According to Boltzmann equation in PET-OMat, on a structure that the potential relaxed and DFT didn't, Cs3AgGe4 (space group Pmmn) (temperature: 300) has an average lattice thermal conductivity at 300 K from the Boltzmann transport equation with a machine-learned potential of 0.32 W/mK, a lattice contribution to the thermal conductivity at 300 K, maximum over all directions (Boltzmann transport, machine-learnt potential) of 0.53 W/mK, a lowest principal lattice thermal conductivity (LTC) at 300 K from a phonon BTE calculation with a machine learning potential (MLP) of 0.20 W/mK, a highest-to-lowest directional ratio of lattice thermal conductivity κ_l at 300 K obtained by solving the BTE with a machine learning potential (MLP) of 2.66, an isotropic average of κ_l at 300 K in the absence of isotopic disorder (MLFF-based Boltzmann transport calculation) of 0.32 W/mK and an average phonon linewidth-to-frequency ratio at 300 K from the Boltzmann transport equation with a machine-learned interatomic potential of 7.9 %.
At the DFT-PBE level, PrSeI (space group Pnma) shows a theoretical density of 6.14 g/cm^3.
According to DFT-PBE, MgV2B6 (space group P6/mmm) has a theoretical density of 4.28 g/cm^3, an energy relative to the most stable decomposition products of 40 meV atom⁻¹, an atomization energy per atom of 6.05 eV atom⁻¹ and a density of states at the Fermi level of 0.27 per eV per atom.
At the DFT (LDA) level, ZnAl2O4 spinel shows an atomic volume of 9.2 Å³/atom. When ZnAl2O4 (Fd-3m) is measured, the volume is 9.46 Å³/atom (diffraction).
According to MACE-MPA-0 (machine-learned potential), InGaNAs (space group Pmm2) (remark: doubtful: it relaxed to a cell whose proportions differ from the given one's by over 8%; without LO-TO splitting) has a top zone-centre optical mode of 419 cm⁻¹.
At the DFT-r2SCAN level, CuAuS (space group Fddd) shows a theoretical density of 9.19 g/cm^3, an energy relative to the most stable decomposition products of 133 meV atom⁻¹, an atomization energy per atom of 3.49 eV atom⁻¹ and a density of states at the Fermi level of 0.02 per eV per atom.
At the DFT-r2SCAN level, MgTiN2 (space group Cm) shows a net magnetization of 0.00 Bohr magnetons per atom.
At the DFT-r2SCAN level, PbGe2 (space group I41/amd) shows a net magnetization of 0.00 Bohr magnetons per atom.
According to DFT-PBE, WCr2MnB4 (space group Imm2) has a theoretical density of 8.96 g/cm^3, an energy relative to the most stable decomposition products of 24 meV atom⁻¹, an atomization energy per atom of 6.15 eV atom⁻¹ and a density of states at the Fermi level of 0.51 per eV per atom.
According to DFT-r2SCAN, Pb2MgF6 (space group P-3) has a ΔH_f of -2.95 eV atom⁻¹.
According to r2SCAN+D4, IrAsTe (space group P213) has a theoretical density of 11.10 g/cm^3 and an energy relative to the most stable decomposition products of -63 meV atom⁻¹. Measurements on IrAsTe (pyrite type, Pa-3) find a density of 11.19 g/cm³ (298 K, X-ray density).
At the r2SCAN+rVV10 level, B2 PtAl shows an atomic volume of 14.3 Å³/atom.
At the DFT-HSE06 level, SrHfTeO6 (space group P312) shows an atomic volume of 14.8 Å³/atom.
According to DFT-PBEsol, rock-salt ZrN ((001) plane strained biaxially by -1%) has a frequency of the lowest Γ-point optical mode (negative values denote imaginary frequencies) of 490.2 cm⁻¹, a ρ_ab (phonon-limited, 300 K) of 10.06 μΩ·cm, a c-axis electron-phonon resistivity at 300 K of 11.64 μΩ·cm, an electron-phonon mass enhancement parameter λ of 0.671 and an electronic mean free path at T = 300 K of 6.421 nm. When unstrained ZrN (Fm-3m) is measured, the resistivity is 14 μΩ cm (298 K) and the electron–phonon coupling constant is 0.67. When unstrained ZrN (cubic (A1), Fm-3m) is measured, the resistivity is 13.6 μΩ cm.
At the r2SCAN+rVV10 level, TlPbTe2Cl2 (space group Cmcm) shows a ΔH_f of -0.79 eV atom⁻¹.
According to r2SCAN+rVV10, cubic SrSi2 has a ΔH_f of -0.45 eV atom⁻¹. As measured, SrSi2 (I41/amd) has a formation enthalpy of -120.9 kJ/mol (298 K, Knudsen effusion mass spectrometry and weight loss).
According to r2SCAN+rVV10, Ge2AsTe (space group R-3m) has a theoretical density of 5.68 g/cm^3, an energy relative to the most stable decomposition products of 38 meV atom⁻¹, an atomization energy per atom of 3.45 eV atom⁻¹ and a density of states at the Fermi level of 0.09 per eV per atom.
According to GLLB-SC, ScGaO3 (space group P63/mmc) ((0001) plane strained biaxially by +2%) has an electron effective mass of 0.42 m₀.
According to r2SCAN+rVV10, Fe2ClF5 (space group Imm2) has a calculated E_g of 2.19 eV.
According to DFT-r2SCAN, CuMn2S4 (space group Fd-3m) has a theoretical density of 4.14 g/cm^3, an energy relative to the most stable decomposition products of -42 meV atom⁻¹, an atomization energy per atom of 3.96 eV atom⁻¹ and a density of states at the Fermi level of 0.37 per eV per atom.
According to DFT-r2SCAN, CsCl-type ZrPd (NSP calculation) has a theoretical density of 8.82 g/cm^3, an atomization energy per atom of 5.46 eV atom⁻¹ and a density of states at the Fermi level of 1.088 per eV per atom.
According to DFT-PBE, CrNb3N3 (space group Pm-3m) has a net magnetization of 0.40 Bohr magnetons per atom.
At the DFT-PBE level, Ti2MoAl (space group F-43m) shows an atomic volume of 16.0 Å³/atom.
According to Stillinger-Weber (force field), CdHg3Se4 (space group P-43m) has an atomic volume of 28.0 Å³/atom.
According to r2SCAN+D3, EuCl2·2H2O (space group C2/m) has a theoretical density of 2.96 g/cm^3 and an energy relative to the most stable decomposition products of 32 meV atom⁻¹.
At the DFT-r2SCAN level, Hg6(PF6)Te4F3 (space group R3) shows a theoretical density of 5.38 g/cm^3, an energy relative to the most stable decomposition products of 4 meV atom⁻¹ and an atomization energy per atom of 2.64 eV atom⁻¹.
According to r2SCAN0, TlCaScF6 (space group F-43m) has a calculated direct band gap of 7.82 eV, a theoretical density of 4.33 g/cm^3 and an energy relative to the most stable decomposition products of 34 meV atom⁻¹.
At the DFT-r2SCAN level, NaAlO2 (space group I-42d) shows a ΔH_f of -2.80 eV atom⁻¹. Experimentally, NaAlO2 (Pna21) has a formation enthalpy of -1133.1 kJ/mol (298 K).
According to DFT-r2SCAN, Ac2VTcO6 (space group R-3) has a calculated E_g of 0.24 eV.
According to HSE06, with the vacuum from r2SCAN+rVV10, a (10-10)-oriented NaBaBi surface (space group P-62m) has a HSE06 depth of the valence band maximum below the vacuum level of 2.82 eV and a surface electron affinity χ calculated with HSE06 of 1.92 eV.
At the r2SCAN+rVV10 level, K2Zn (space group Pnma) shows a theoretical density of 1.54 g/cm^3, an energy relative to the most stable decomposition products of 154 meV atom⁻¹, an atomization energy per atom of 1.06 eV atom⁻¹ and a density of states at the Fermi level of 0.59 per eV per atom.
According to r2SCAN+rVV10, NH4CdCl3 (space group Pnma) has a calculated E_g of 4.30 eV.